Silver (Ag)
Ionization potential: 7.58 eV

Silicon (Si)
Ionization potential: 8.15 eV